formula & space group & functional & computed VBM–CBM gap [eV] & expt. \\
\hline
inverse spinel nickel gallate & P4_122 & HSE & 3.62 & NiGa2O4 (alloy, Fd-3m): band gap = 3.8 eV (film, spectroscopic ellipsometry) \\
PtV5F24 & P-1 & HSE & 3.06 & - \\
CdZnSi2Sb2P2 & C2 & DD-RSH-CAM & 0.91 & - \\
SnGe5Si2 & P3m1 & DFT-LDA & 0.00 & - \\